Computed values

| Compound | Symmetry | Case | Method | Cell volume per atom [A^3/atom] | expt. |
|---|---|---|---|---|---|
| CdS | Cmc21 | - | Stillinger-Weber (force field) | 25 | CdS (F-43m): volume = 24.81 Å³/atom (diffraction) |
| PSc2 | No. 166 | - | DFT (r2SCAN) | 22 | - |
| CaWO4 (calcium wolframate) | No. 88 | - | DFT (PBEsol) | 13 | volume = 13.02 Å³/atom (298 K, diffraction) |
| TiNiSi-type MnNiSi | - | - | DFT (r2SCAN) | 12 | - |
| Ge3Na3Ni | No. 63 | - | DFT (LDA) | 21 | - |
| Al2AsP | No. 160 | - | r2SCAN+D3(BJ) | 21 | - |
| MgO (magnesium monoxide) | No. 225 | - | r2SCAN+D4 | 9 | volume = 9.34 Å³/atom (296 K, diffraction) |
| CaCl2 (calcium dichloride) | No. 166 | - | r2SCAN+rVV10 | 27 | CaCl2 (Pnnm): volume = 28.09 Å³/atom (diffraction) |
| PbMnO3 (lead manganite) | No. 58 | - | DFT (r2SCAN) | 14 | - |
| AuCu2RbTe2 | No. 12 | - | r2SCAN+rVV10 | 25 | - |
| BiNaNi2O6 | No. 149 | - | r2SCAN+U | 14 | - |
| AlRu2W | No. 225 | - | DFT (PBEsol) | 14 | - |
| CaCo2Ge2 | No. 139 | - | DFT (LDA) | 15 | - |
| Cr2H3O6V | No. 8 | - | r2SCAN+U+rVV10 | 9 | - |
| Hf2N3Nb | No. 164 | - | DFT (r2SCAN) | 11 | - |
| Sc2(CN2)3 (scandium carbodiimide) | No. 155 | - | DFT (r2SCAN) | 14 | - |
| zinc-blende BeSe | F-43m | -0.75% uniaxial strain along [111] | DFT (PBEsol) | 17 | - |
| ScTiGe2 | Amm2 | - | DFT (r2SCAN) | 17 | - |
| Mg3PbS4 | No. 221 | - | MACE-MPA-0 (machine-learned potential) | 21 | - |
| antifluorite dirubidium selenide | - | - | AM05 | 43 | volume = 42.97 Å³/atom (diffraction) |
| HfN2Zr | No. 187 | - | DFT (PBEsol) | 12 | - |
| Pb2SeTe | No. 123 | - | DFT (LDA) | 30 | - |
| delafossite CuInO2 | R-3m | at 6 GPa | DFT (PBE) | 14 | CuInO2 (R-3m) at ambient pressure: volume = 13.60 Å³/atom (diffraction) |
| I2Lu2Te | No. 164 | - | r2SCAN+rVV10 | 32 | - |